DFT results

Compound, Symmetry, Case, Method, Remark, Calculated bandgap energy [eV], measured
RbNi(SO₃)₂, R-3, -, HSE, -, 0.0, -
CdZn₂SeTe₂, P2, uniaxial [010] strain of +2.4%, DD-PBE0, -, 0.6, -
TaO₂H, R3m, -, SCAN, -, 3.5, -
intermetallic CaAg₃Ga₂, Cmmm, under biaxial strain of +1% in the (001) plane, r2SCAN-L, -, 0.0, -
intermetallic Pd₃Zn₂In, P4/mmm, uniaxial [100] strain of -3.6%, rSCAN, -, 0.0, -
CBr₂S₄, Pna2₁, -, r2SCAN+rVV10, -, 1.9, -
TlAgF2, R-3m, -, r²SCAN, -, 1.5, -
elemental silicon-III, -, under biaxial strain of -0.5% in the (111) plane, r²SCAN, -, 0.0, unstrained Si (Ia-3): band gap 0.03 eV (far-infrared transmission)
rutile tin(IV) oxide, -, under biaxial strain of +1.5% in the (100) plane, GW (G0W0@PBEsol), -, 2.3, "unstrained SnO2 (P42/mnm): band gap 3.6 eV (300 K, optical)"
cerium uranium oxide (Ce₄U₂O₁₁), C2, -, HSE, -, 0.3, -
sodium strontium yttrium selenide (NaSr₂YSe₄), P2/m, -, HSE, -, 2.2, -
calcium gold zinc antimonide (Ca₃Au₂Zn₂Sb₄), P-3m1, under biaxial strain of +2.4% in the (0001) plane, HSE, -, 0.0, -
intermetallic Mn₃Hg, P-4m2, -, r²SCAN, -, 0.0, -
cesium potassium osmium oxide (Cs₂K₃OsO₆), C2/m, -, r²SCAN, -, 0.2, -
lead magnesium sulfide (Pb₄MgS₅), I4, -, HSE, -, 1.6, -
Hf₂FeCoRh₂Al₂, P-4m2, -, r²SCAN, -, 0.0, -
In3Se2, R-3m, "(10-11) surface, 3.5 Å film", r²SCAN, -, 0.0, -
tetragonal PbTiO3, P4mm, on the r2SCAN structure, B3LYP, it relaxed far from the starting structure, 3.4, -
sodium scandium aluminum oxide (Na₃Sc₂AlO₆), C2/m, -, HSE, -, 6.1, -
4H-stannic selenide, -, -, HSE, -, 1.1, "SnSe2 (trigonal, P-3m1): band gap 0.97 eV (indirect)"
intermetallic VIr₂Zn, P4/mmm, under an applied pressure of 2 GPa, r²SCAN, -, 0.0, -
hafnium manganese silicide (HfMn₆Si₆), P6/mmm, -, r²SCAN, -, 0.0, -
lutetium aluminum tungsten oxide (LuAlWO₆), P312, with the lattice vectors of LaAlWO₆, AK13, -, 3.5, -
potassium lithium scandium bromide (K₂LiScBr₆), I4/m, -, r2SCAN0, -, 5.6, -